DFT results

crystal	symmetry	theory	result	measured
K4GeO4	P21/c	r2SCAN	G-modulus 10.1 GPa; Young modulus 27.8 GPa; Poisson's ratio 0.37; theoretical density 2.93 g/cm³; bulk modulus 36.6 GPa; universal anisotropy index A^U 5.7	-
Ca2Sb2S5	P21/c	r2SCAN+rVV10	G-modulus 21.5 GPa; Young modulus 54.4 GPa; Poisson's ratio 0.26; theoretical density 3.56 g/cm³; bulk modulus 38.0 GPa; universal anisotropy index A^U 0.79	density = 3.52 g/cm³ (X-ray density, X-ray diffraction)
CaNiPd	Imma	r2SCAN	G-modulus 43.6 GPa; Young modulus 115 GPa; Poisson's ratio 0.31; theoretical density 6.73 g/cm³; bulk modulus 103 GPa; universal anisotropy index A^U 0.23	-
TaW	Cmmm	r2SCAN	G-modulus 77 GPa; Young modulus 209 GPa	-
gadolinium oxide bromide (GdOBr)	P4/nmm	r2SCAN+rVV10	G-modulus 29.8 GPa; Young modulus 71.6 GPa; Poisson's ratio 0.20; theoretical density 6.89 g/cm³; bulk modulus 24.9 GPa; universal anisotropy index A^U 4.0	-
calcium pyrovanadate (Ca2V2O7)	C2/m	r2SCAN	G-modulus 32 GPa; Young modulus 84 GPa	-
LuCuSn	P6_3mc	r2SCAN	G-modulus 61 GPa; Young modulus 149 GPa	-
Ba2Sr7	P-3m1	r2SCAN	G-modulus 6.8 GPa; Young modulus 17.1 GPa; Poisson's ratio 0.26; theoretical density 2.80 g/cm³; bulk modulus 11.7 GPa; universal anisotropy index A^U 2.6	-
La4P3	I-43d	r2SCAN+rVV10	G-modulus 37.3 GPa; Young modulus 95.5 GPa; Poisson's ratio 0.28; theoretical density 5.94 g/cm³; bulk modulus 72.9 GPa; universal anisotropy index A^U 0.21	-
MoMnC	P2_1/c	r2SCAN	G-modulus 115 GPa; Young modulus 291 GPa	-
La3Mg2Ga	Cmmm	r2SCAN	G-modulus 22.0 GPa; Young modulus 55.6 GPa; Poisson's ratio 0.26; theoretical density 4.97 g/cm³; bulk modulus 39.2 GPa; universal anisotropy index A^U 1.9	-
MgHfIr2	Fm-3m	r2SCAN	G-modulus 108 GPa; Young modulus 276 GPa	-
CaLaCo4B4	P4/mmm	r2SCAN	G-modulus 86.3 GPa; Young modulus 210 GPa; Poisson's ratio 0.22; theoretical density 5.95 g/cm³; bulk modulus 120 GPa; universal anisotropy index A^U 0.72	-
MnGa4	Im-3m	r2SCAN	G-modulus 67 GPa; Young modulus 160 GPa	-
InGaGeF6	P3m1	r2SCAN+rVV10	G-modulus 13.0 GPa; Young modulus 32.0 GPa; Poisson's ratio 0.23; theoretical density 4.20 g/cm³; bulk modulus 9.1 GPa; universal anisotropy index A^U 5.5	-
Sb2S3	P-1	r2SCAN+rVV10	G-modulus 7.8 GPa; Young modulus 19.9 GPa; Poisson's ratio 0.28; theoretical density 4.03 g/cm³; bulk modulus 14.5 GPa; universal anisotropy index A^U 2.0	Sb2S3 (Pnma): bulk modulus = 26.9 GPa (pressure-volume equation of state); Sb2S3 (black, Pnma): density = 4.6 g/cm³ (298 K)